Calculations on LiFe6Ge6 [P6/mmm] with PBE yield a highest magnetic moment on any atom of 1.66 μB, a μ_0M_s of 0.00 T, a spin polarization ratio at the Fermi energy (absolute value) of 0.0 % and an energy of the lowest non-ferromagnetic order relative to the ferromagnetic state of -28 meV per magnetic atom. With r²SCAN, we obtain for SrLaNi2O4 [I4/mmm] (remark: the magnetic order is undecided) a highest magnetic moment on any atom of 0.56 μB, a μ_0M_s of 0.00 T, a spin polarization ratio at the Fermi energy (absolute value) of 0.0 % and an energy of the lowest non-ferromagnetic order relative to the ferromagnetic state of -2 meV per magnetic atom. Calculations on LaEuON [P4/mmm] with r²SCAN yield a highest magnetic moment on any atom of 6.60 μB, a μ_0M_s of 1.16 T, a spin polarization ratio at the Fermi energy (absolute value) of 82 % and an energy of the lowest non-ferromagnetic order relative to the ferromagnetic state of 6 meV per magnetic atom. With r2SCAN+U, we obtain for MnInO3 [P63cm] (remark: the magnetic order is undecided) a highest magnetic moment on any atom of 3.27 μB, a μ_0M_s of 0.27 T and an energy of the lowest non-ferromagnetic order relative to the ferromagnetic state of -39 meV per magnetic atom. Experiment gives it an ordered moment of 3.25 μB (hexagonal manganite, for Mn, 1.5 K, neutron powder diffraction).